First-principles data

Crystal, Symmetry, System, Method, Remark, Result, experiment
ScInGaN₃, "P3m1, trigonal", "(0001) biaxial strain, ε = +1.5%", DFT-PBEsol, doubtful, ε⊥ (normal to the (0001) plane) -0.755 %, -
Cs₂ZnSiO₄, "Cm, monoclinic", -, DFT-HSE06, -, computed E_gap 5.74 eV, -
rock salt columbium carbide, "Fm3̄m, cubic", -, DFT-PBE, -, average volume per atom 11.2 Å^3/atom, volume = 11.16 Å³/atom (diffraction)
Ba₂SbCl, "R3̄m, rhombohedral", -, r2SCAN+rVV10, -, computed lowest direct bandgap 1.16 eV, -
α-zirconium, "P6₃/mmc, hexagonal", -, DFT-PBEsol, -, N(E) within ~0.2 eV of EF 1.021 states/eV per atom; average vF 3.343 10⁵ m/s; modulus of rigidity (Hill average) 31.60 GPa; polycrystalline Young's modulus (Hill) 85.67 GPa; elastic stiffness c11 144.8 GPa; elastic stiffness c12 70.34 GPa, "shear modulus = 36 GPa (α (hcp)), Young's modulus = 92 GPa (polycrystal, 298 K, iodide crystal-bar Zr, static), C11 = 143 GPa (hexagonal, single crystal, 298 K), C12 = 73.04 GPa (hcp, single crystal, 298 K)"
SnBrF, "P2₁/m, monoclinic", -, optB86b-vdW, -, average volume per atom 25.7 Å^3/atom, -
potassium tetrahydridoborate, "P4₂/nmc, tetragonal", -, an optimally tuned hybrid, -, computed E_gap 10.02 eV, -
AuCu3-type YSn₃, -, -, DFT-PBEsol, -, highest zone-center phonon frequency of the computed cell 153.7 1/cm; Voigt-Reuss-Hill Poisson ratio ν_VRH 0.352; longitudinal sound velocity vl (polycrystalline) 3.566 km s⁻¹; transverse sound velocity vt of the polycrystalline aggregate 1.704 km s⁻¹; Debye temperature derived from elastic moduli 195.0 K, Debye temperature = 210 K (calorimetric)
TlSr₂I₅, "I4/mcm, tetragonal", -, DFT-PBE, -, calculated density 5.13 g/cm^3; formation energy ΔEcp relative to the most competing phases 51 meV/atom; atomization energy per atom 2.89 eV/atom, "TlSr2I5 (P21/c): density = 5.3 g/cm³ (single crystal, approximate, Eu-doped)"
stannite-type Cu₂CdGeTe₄, -, -, DFT-r2SCAN, -, total magnetic moment per atom 0.00 Bohr magnetons per atom, -
B₂NAs, "P4̄m2, tetragonal", +3% [110] uniaxial strain, GFN1-xTB (tight binding), -, strain-induced change in total energy 8.793 meV/atom; tension-positive uniaxial stress 9.905 GPa, -
silver tetrachlorogallate, "P4̄2c, tetragonal", -, r2SCAN+D4, -, calculated density 3.14 g/cm^3, -